- Co5Fe2Hf2 in Fmmm, #69: r²SCAN magnitude of the spin contribution to the hafnium magnetic moment in the presence of SOC 0.32 μ_B, magnitude of the spin contribution to the iron magnetic moment in the presence of SOC 2.59 μ_B, total ms (with SOC) 11.44 μB per formula unit
- CdZnSe2 in R3m: GW (G₀W₀@r2SCAN) computed E_gap 2.00 eV [lab value: CdZnSe2 (alloy, F-43m): band gap 2.1 eV (experimental value quoted from Adachi's 2009 compilation)]
- Cr(110) bonded to BN(110) (zinc blende type): r2SCAN+rVV10 interface distance d_int 1.75 Å
- tellurium in Cmmm, #65: HSE computed E_gap 0.00 eV [lab value: Te (P3121): band gap 0.33 eV]
- Fe2IrZr3 in P4/mmm, #123: PET-OMat-S (machine-learned potential) (remark: without LO-TO splitting) ω_max(Γ) 230 cm⁻¹
- Co12P7 in P-6: r²SCAN density of states at the Fermi level 0.41 per eV per atom
- CsGeS4Y in P2_1/m, #11: r2SCAN+rVV10 shifted to the HSE06 gap optical absorption edge at 1 μm⁻¹ (direct transitions only) 3.70 eV, computed onset–gap separation (E_onset − E_gap) 0.52 eV, optical absorption edge at 10 μm⁻¹ (direct transitions only) 4.24 eV, α_dir(589 nm) 0.00 per μm, maximum theoretical PV efficiency for a 0.5-micrometer-thick absorber (direct absorption only) 0.7 %
- FO3V2 in Imma, #74: r2SCAN+U stiffness coefficient c44 43.1 GPa, stiffness coefficient c55 100 GPa, stiffness coefficient c66 94.3 GPa
- AuCd2In2Ru in P4/mmm, #123: MACE-MPA-0 (machine-learned potential) modulus of rigidity (Hill average) 13.42 GPa, modulus of elasticity (Hill average) 37.58 GPa, elastic constant C11 81.26 GPa, elastic constant C12 58.48 GPa, elastic constant C13 53.64 GPa, elastic constant C33 72.21 GPa
- Rb3PtH5 in P4/mbm: HSE electronic part of the relative permittivity (εel) 2.95, refractive index (RI) 1.72, double refraction 0.044, sub-bandgap reflectance 0.070, electronic polarizability αe 16.8 Å³ per formula unit
- PbSe0.622S0.378 in Fm-3m, random alloy: r2SCAN+rVV10 mixing energy 5.2 meV per atom, solid-solution interaction parameter W 0.044 eV per shared site, mass per unit volume 7.99 g cm⁻³, (V − V_Vegard)/V_Vegard 0.1 %
- Bi2SeTe2 in C2/m, #12: PET-OMAD-S+D3(BJ) (machine-learned potential) frequency of the highest optical mode at Γ in the computed cell 148.7 cm⁻¹
- F6GaRb3 in P-1, #2: r²SCAN V/N 18.1 A^3/atom
- InNb2Ru2 in Cmcm, #63: r²SCAN unscreened plasma frequency 2.69 eV, r.m.s. Fermi speed 4.14 ×10⁵ m/s, resistivity–mean free path product (ρλ) 31.5 ×10⁻¹⁶ Ω m², lowest plasma frequency ωp 1.52 eV, largest principal plasma frequency 3.14 eV, ρ × λ (best axis) 21.8 ×10⁻¹⁶ Ω m²
- BBrEu2N2 in R-3m, #166: r²SCAN bulk modulus B0 52 GPa
- BiGaO6Pt in P-31c, #163: r²SCAN reflectance at 450 nm 21 %, reflectance at 550 nm 18 %, reflectance at 633 nm 18 %, reflectance at 650 nm 19 %
- potassium auride oxide in Pm-3m, #221: r2SCAN+rVV10 and r2SCAN Fröhlich polaron constant α of conduction electrons 2.18, polaronic binding energy of a conduction electron 58 meV, electron effective mass including polaronic renormalisation 0.58 m_0, dimensionless Fröhlich hole–phonon coupling constant 6.07, effective LO phonon energy ħω_LO 26 meV
- BiInS3 in Pnma: vdW-DF-cx mass per unit volume 5.90 g cm⁻³
- CsO2Sb in C2/c, #15: r²SCAN E_form -1.64 eV per atom
- PSe3Ti3 in I4_132, #214: r²SCAN wavelength of the reflectance dip 460 nm, reflectivity at the bottom of the spectral dip 32 %
- AcBaF8Rb2 in I-4m2, #119: r²SCAN unscreened plasma frequency 0.41 eV, r.m.s. Fermi speed 0.30 ×10⁵ m/s, resistivity–mean free path product (ρλ) 97.4 ×10⁻¹⁶ Ω m², lowest plasma frequency ωp 0.15 eV, largest principal plasma frequency 0.50 eV, ρ × λ (best axis) 69.6 ×10⁻¹⁶ Ω m²
- Cl6HoNa3 in P2_1/c, #14: r2SCAN+rVV10 stiffness coefficient c46 -0.1 GPa
- Ca3In4Ge2 in P-62m: r²SCAN electric field gradient (EFG) Vzz at calcium nuclei 1.22 ×10²¹ V/m², EFG asymmetry (Ca) 0.34, absolute value of the nuclear quadrupole coupling constant of calcium 1.20 MHz, Ca NQR frequency ν_NQR (highest line) 0.254 MHz, electric field gradient (EFG) Vzz at germanium nuclei -12.4 ×10²¹ V/m², EFG asymmetry (Ge) 0.00
- NaPaPtSe3 in Cmcm, #63: r2SCAN shifted to the HSE06 gap RI (long-wavelength limit) 3.06, electronic part of the relative permittivity (εel) 9.37, refractive index at a wavelength of 589 nm 3.91, birefringence in the long-wavelength limit 0.565, birefringence Δn at 589 nm 1.796, optical absorption edge at 1 μm⁻¹ (direct transitions only) 1.44 eV